Simulation summary

## RhF₃(0001)/rhombohedral Al₂O₃(0001) interface, fit 2
r²SCAN+rVV10 results
separation work: 3.48 J m⁻²
shortest interatomic distance across the interface: 1.83 Å
interface dipole: 0.884 eV

## YTaRh₂ intermetallic (space group P4/mmm)
r²SCAN results
Y 4d PDOS at EF (states/eV/Y atom): 0.98
Ta 5d PDOS at EF (states/eV/Ta atom): 0.76
Rh 4d PDOS at EF (states/eV/Rh atom): 0.49

## Zr₂AgIn₂ intermetallic (space group C2/m)
r²SCAN results
intensity reflection coefficient at 450 nm: 51 %
intensity reflection coefficient at 550 nm: 51 %
intensity reflection coefficient at 633 nm: 52 %
intensity reflection coefficient at 650 nm: 52 %

## elemental silicon-I, defect pair of a fluorine interstitial defect and gallium at a substitutional site
HSE results
pairing energy for (Ga_{Si}–Fᵢ)⁰ from Ga_{Si}⁻¹ + Fᵢ⁺¹ (positive if bound): 0.85 eV

## Sc₂InN₃ (scandium indium nitride) (space group P-3m1), under uniaxial strain of -0.5% in the [0001] direction
LDA results
mean atomic volume: 11 A^3/atom

## dinickel silicide (space group P-62m)
HSEsol results
remark: doubtful: it relaxed to a cell whose proportions differ from the given one's by over 8%
mean atomic volume: 11 A^3/atom
expt.: Ni2Si (P63/mmc): volume = 10.22 Å³/atom (diffraction)

## Ba₆Nb₅S₁₇ (barium niobium sulfide) (space group P1)
r²SCAN+rVV10 results
elastic tensor component C44: 20.5 GPa
elastic tensor component C55: 20.3 GPa
elastic tensor component C66: 25.8 GPa
elastic tensor component C14: 7.0 GPa
elastic tensor component C15: 0.1 GPa
elastic tensor component C16: 2.7 GPa

## Bi₂S₃(100)/Sb₂Se₃(100) junction
r²SCAN+rVV10 with HSE06 band edges results
VBM of Bi₂S₃ relative to Sb₂Se₃: -0.523 eV
CBM of Bi₂S₃ relative to Sb₂Se₃: -0.237 eV